The ionization potential of the Ga atom is 6.00 eV.

The ionization potential of O is 13.62 eV.

The measured ionization potential of Ba is 5.21 eV.

What is the ionization potential of F? It is 17.42 eV.

Cd has an ionization potential of 8.99 eV.

In the gas phase, Au has an ionization potential of 9.23 eV as a free atom.